First-principles data

CaCrF5 in C2/c, No. 15 / r2SCAN+U / bulk elastic modulus 81 GPa
TiTa5Nb4 in C2/m, No. 12 / r2SCAN meta-GGA / mean Bader effective charge Q_B of Ti 1.03 e / mean Bader effective charge Q_B of Ta -0.23 e / mean Bader effective charge Q_B of Nb 0.03 e
Ca4AsNSe in I4mm, No. 107, hole transport / HSE06 + spin-orbit coupling / maximum power factor divided by relaxation time at 300 K 4.9 ×10¹⁰ W/(m K² s) / maximum power factor divided by relaxation time at 600 K 15 ×10¹⁰ W/(m K² s) / maximum power factor divided by relaxation time at 900 K 29 ×10¹⁰ W/(m K² s)
LiBr(110) [Fm-3m] on top of SiGe(110) [F-43m], fit 2 / r2SCAN+rVV10 / ideal work of separation 0.712 J/m² / smallest cross-interface atomic separation 2.59 Å / interfacial dipole energy -0.987 eV
CaNbSi2O7 in C2, No. 5 / HSE06 hybrid DFT / theoretical E_g (direct) 2.32 eV
In2Ga2Sn in C2/m, No. 12 / r2SCAN meta-GGA / real part of the dielectric function at 633 nm -34 / imaginary part of the relative permittivity at 633 nm 35
TiNbVN3 in Cm, No. 8 / PET-OMAD-S (machine-learned potential) / lowest zone-centre optic mode frequency (negative when imaginary) 243.2 cm^-1
Pt7Cd in Fm-3m, No. 225 / r2SCAN meta-GGA / volumetric mass density 19.65 g/cc / energy relative to the most stable decomposition products -15 meV atom⁻¹ / cohesive energy (E_coh) 5.25 eV/atom / density of states at the Fermi level 1.22 per eV per atom
SrMgCr(PO4)2 in P-1, No. 2 / r2SCAN meta-GGA / shear elastic modulus 48 GPa / Young's modulus of elasticity 123 GPa
Na2Pd5AlI2Br2 in I4/mmm / r2SCAN+rVV10 / energy relative to the most stable decomposition products 37 meV atom⁻¹ / density of states at the Fermi level 0.15 per eV per atom
Ta3MoAs3P in Cm, No. 8, Vac_Ta[0] (site 3 of 3), 24-atom supercell, referenced to the pure elements / SOGGA (remark: doubtful: it includes the strain energy of another functional's geometry) / E_form 2.76 eV
La12Ni6Au in Im-3, No. 204 / r2SCAN meta-GGA / mean Bader effective charge Q_B of La 0.88 e / mean Bader effective charge Q_B of Ni -1.34 e / mean Bader effective charge Q_B of Au -2.03 e
Zn2SiO4-V in Imma, -1.2% biaxial strain in the (100) plane / r2SCAN meta-GGA / distance from silicon to the furthest atom in its first coordination sphere 1.692 Å / strain component in the direction normal to (100) 0.999 %
Mn5Ru3 in Pmmm, No. 47 / r2SCAN meta-GGA / average Bader volume of Mn 11.3 Å^3 / average Bader volume of Ru 17.5 Å^3
Ba2AlNbO6 in Fm-3m, at 6 GPa / HISS+SOC / theoretical electronic band gap 5.25 eV
InAlSeS2 in Cmc21, No. 36, calculated at 300 K / r2SCAN+rVV10 / lattice thermal conductivity (k_L) 4.7 W/(m·K) / phonon thermal conductivity of the isotopically pure crystal 4.7 W/(m·K) / lattice thermal conductivity including grain-boundary scattering (100 nm grains) 2.7 W/(m·K) / lattice contribution to the thermal diffusivity 2.9 mm²/s / isochoric volumetric heat capacity 1.59 MJ/(m³ K) / heat-capacity-weighted anharmonic linewidth (% of frequency) 1.9
L12-ordered AgCu3, (111)-oriented surface, thickness t = 8.6 Å / MACE-MPA-0 (machine-learned potential) / E_surf 0.97 J/m²
Na2PbCoO4 in I-4, No. 82 / r2SCAN+U / theoretical E_g (direct) 0.40 eV / theoretical energy gap including spin-orbit interaction 0.24 eV
RuNi2Cu2 in R-3m, No. 166, (10-11)-oriented surface, thickness t = 4.4 Å / MACE-MPA-0 (machine-learned potential) / E_surf 1.89 J/m²
Fe3CoGa in Cm / r2SCAN meta-GGA / bulk elastic modulus 165 GPa
C16H14AuI3N2S4 in P21/m, No. 11 / r2SCAN+rVV10 / mean Bader effective charge Q_B of N -1.31 e / mean Bader effective charge Q_B of H 0.08 e / mean Bader effective charge Q_B of Au 0.16 e / mean Bader effective charge Q_B of C 0.06 e / mean Bader effective charge Q_B of S 0.27 e / mean Bader effective charge Q_B of I -0.23 e
zinc-blende GaAs in F-43m, N on As's site next to N on As's site / HSE06 hybrid DFT / total magnetisation (charge state 0) 0 μB
Ag2GeS3 in Cmc21 / r2SCAN meta-GGA / theoretical electronic band gap 0.94 eV [observed: band gap = 1.98 eV (optical absorption edge)]
FeCo5Ga4 in P4/mmm, No. 123 / r2SCAN meta-GGA / lightness in the CIE L*a*b* color space 77 / CIE a* -2 / colour coordinate b* 1 / CIELAB chroma 2